Computed values

PET-OMAD-S (machine-learned potential) run on zirconium ditelluride (ZrTe2) (space group No. 12) finished: lowest optical phonon at the zone centre (negative if imaginary) = 46.82 cm⁻¹, mean linear thermal expansion coefficient at 300 K = 17.44 10⁻⁶/K, mean Grüneisen parameter at 300 K = 1.463, heat capacity at constant pressure at 300 K = 74.22 J/(mol K), entropy at 298.15 K = 128.22 J/(mol K); vs observed: ZrTe2 (P-3m1): heat capacity = 74.1 J/(mol K) (298.15 K, low-temperature calorimetry), standard entropy = 124.2 J/(mol K) (298.15 K, low-temperature calorimetry)
r2SCAN+rVV10 run on a-Sn–Ge–Se (15 at.% Sn, 12 at.% Ge and 73 at.% Se) (remark: a learned potential made the glass) finished: vibrational entropy at 300 K = 5.09 k_B per atom, zero-point energy = 25.7 meV/atom
r2SCAN+rVV10 run on a-AlSiOx (Al:Si = 84:16) (remark: a learned potential made the glass) finished: vibrational entropy at 300 K = 1.58 k_B per atom, zero-point energy = 93.7 meV/atom
r2SCAN meta-GGA run on CaGeF6 (space group No. 148) finished: isochoric heat capacity (50 K) = 36.0 J/(mol K), isochoric heat capacity (100 K) = 76.8 J/(mol K), isochoric heat capacity (200 K) = 133.6 J/(mol K), isochoric heat capacity (298 K) = 160.8 J/(mol K), isochoric heat capacity (600 K) = 188.0 J/(mol K), isochoric heat capacity (1000 K) = 195.2 J/(mol K)
PBEsol+DMFT at 600 K with a fixed double counting run on iron cobalt boride FeCoB (space group No. 69) finished: magnetic ions' share of the states at the poorer edge of the gap by DMFT, taken as 0 if there is no gap or a wide band sets it = 0.00 %, electronic heat capacity coefficient by DMFT = 39.96 mJ/(mol K²)
PBEsol+DMFT run on indium cobalt nickel antimonide In2CoNiSb2 (space group No. 160), (10-10)-plane biaxial strain: +0.5% finished: electronic heat capacity coefficient γ = 5.796 mJ/(mol K²)
r2SCAN+rVV10 run on BaAu3Sb (space group Cmcm) finished: energy above hull = 43 meV/atom, cohesive energy = 3.89 eV/atom, states at Fermi level = 0.29 per eV per atom, unenhanced Sommerfeld coefficient = 3.45 mJ/(mol K²), density = 11.26 g/cm³, formation energy with spin-orbit coupling = -0.589 eV/atom
r2SCAN+rVV10 run on cesium silver calcium chloride Cs2AgCaCl6 (space group No. 123) finished: energy above hull = 34 meV/atom, cohesive energy = 3.50 eV/atom, states at Fermi level = 0.29 per eV per atom, unenhanced Sommerfeld coefficient = 6.7 mJ/(mol K²), density = 3.60 g/cm³
r2SCAN meta-GGA run on lanthanum europium ruthenium silicide LaEuRu4Si4 (space group No. 123) finished: energy above hull = 3 meV/atom, cohesive energy = 5.88 eV/atom, states at Fermi level = 0.65 per eV per atom, unenhanced Sommerfeld coefficient = 15.2 mJ/(mol K²), density = 7.59 g/cm³
r2SCAN meta-GGA run on W–Mo–Si amorphous alloy (50 at.% W, 31 at.% Mo and 19 at.% Si) (remark: a learned potential made the glass) finished: states at Fermi level = 0.62 per eV per atom, bare Sommerfeld coefficient = 1.8 ×10⁻⁴ k_B/K per atom
r2SCAN meta-GGA run on bismuth americium ruthenium oxide Bi3AmRu4O14 (space group No. 166) finished: energy above hull = 8 meV/atom, cohesive energy = 4.83 eV/atom, states at Fermi level = 0.26 per eV per atom, unenhanced Sommerfeld coefficient = 13.4 mJ/(mol K²), density = 9.04 g/cm³, formation energy with spin-orbit coupling = -1.407 eV/atom
r2SCAN meta-GGA run on Mg-Rh-Al-Sn compound Mg2Rh4AlSn (space group No. 123) finished: energy above hull = 4 meV/atom, cohesive energy = 4.80 eV/atom, states at Fermi level = 0.19 per eV per atom, unenhanced Sommerfeld coefficient = 3.60 mJ/(mol K²), density = 8.59 g/cm³, formation energy with spin-orbit coupling = -0.789 eV/atom
r2SCAN meta-GGA run on Ti-Fe-Pd compound Ti2FePd (space group No. 123) finished: energy above hull = 0.0 meV/atom, cohesive energy = 4.93 eV/atom, states at Fermi level = 0.64 per eV per atom, unenhanced Sommerfeld coefficient = 6.08 mJ/(mol K²), density = 7.34 g/cm³
PET-OMAD-S (machine-learned potential) run on gallium aluminum nitride GaAl2N3 (space group No. 21) finished: lowest optical phonon at the zone centre (negative if imaginary) = 185.6 cm⁻¹, mean linear thermal expansion coefficient at 300 K = 3.441 10⁻⁶/K, mean Grüneisen parameter at 300 K = 0.787, heat capacity at constant pressure at 300 K = 97.62 J/(mol K), entropy at 298.15 K = 75.30 J/(mol K)
r2SCAN+rVV10 run on C12H24CaCl2N6O7 (space group C2) finished: vibrational entropy (50 K) = 88 J/(mol K), vibrational entropy (100 K) = 218 J/(mol K), vibrational entropy (200 K) = 442 J/(mol K), vibrational entropy (298 K) = 624 J/(mol K), vibrational entropy (600 K) = 1092 J/(mol K), vibrational entropy (1000 K) = 1555 J/(mol K)
r2SCAN meta-GGA run on CaCo2Ga3 (space group Cmcm) finished: energy above hull = 25 meV/atom, cohesive energy = 3.68 eV/atom, states at Fermi level = 0.52 per eV per atom, unenhanced Sommerfeld coefficient = 7.32 mJ/(mol K²), density = 6.20 g/cm³
r2SCAN meta-GGA run on copper gallium silicide Cu5GaSi (space group No. 63) finished: energy above hull = 74 meV/atom, cohesive energy = 3.87 eV/atom, states at Fermi level = 0.24 per eV per atom, unenhanced Sommerfeld coefficient = 4.06 mJ/(mol K²), density = 7.88 g/cm³
r2SCAN meta-GGA run on Y-Zr-Cu compound Y4ZrCu5 (space group No. 123) finished: energy above hull = 39 meV/atom, cohesive energy = 4.35 eV/atom, states at Fermi level = 0.65 per eV per atom, unenhanced Sommerfeld coefficient = 15.4 mJ/(mol K²), density = 6.33 g/cm³
r2SCAN meta-GGA run on Co-Ir compound Co3Ir7 (space group No. 12) finished: energy above hull = 41 meV/atom, cohesive energy = 6.36 eV/atom, states at Fermi level = 1.01 per eV per atom, unenhanced Sommerfeld coefficient = 23.8 mJ/(mol K²), density = 18.92 g/cm³, formation energy with spin-orbit coupling = 0.031 eV/atom
r2SCAN meta-GGA run on magnesium thioaluminate (MgAl2S4) (space group No. 62) finished: isochoric heat capacity (50 K) = 19.6 J/(mol K), isochoric heat capacity (100 K) = 68.6 J/(mol K), isochoric heat capacity (200 K) = 127.4 J/(mol K), isochoric heat capacity (298 K) = 149.8 J/(mol K), isochoric heat capacity (600 K) = 168.0 J/(mol K), isochoric heat capacity (1000 K) = 172.2 J/(mol K)
PBEsol+DMFT at 600 K with a fixed double counting run on niobium iron phosphide Nb4FeP (space group No. 124), double counting: fixed, bands: pbesol, kelvin: 600 finished: magnetic ions' share of the states at the poorer edge of the gap by DMFT, taken as 0 if there is no gap or a wide band sets it = 0.00 %, electronic heat capacity coefficient by DMFT = 17.4 mJ/(mol K²)
PBEsol+DMFT run on Co3NiGeSi3 (space group No. 146) finished: electronic heat capacity coefficient γ = 9.104 mJ/(mol K²)
r2SCAN meta-GGA run on LiLa(CN2)2 (space group No. 11) finished: isochoric heat capacity (50 K) = 19.2 J/(mol K), isochoric heat capacity (100 K) = 58.4 J/(mol K), isochoric heat capacity (200 K) = 108.0 J/(mol K), isochoric heat capacity (298 K) = 132.8 J/(mol K), isochoric heat capacity (600 K) = 166.4 J/(mol K), isochoric heat capacity (1000 K) = 183.2 J/(mol K)
r2SCAN+rVV10 run on Sr2MnAlTe5 (space group Cmc21) finished: energy above hull = 73 meV/atom, cohesive energy = 3.75 eV/atom, states at Fermi level = 0.21 per eV per atom, unenhanced Sommerfeld coefficient = 4.50 mJ/(mol K²), density = 5.18 g/cm³, formation energy with spin-orbit coupling = -1.121 eV/atom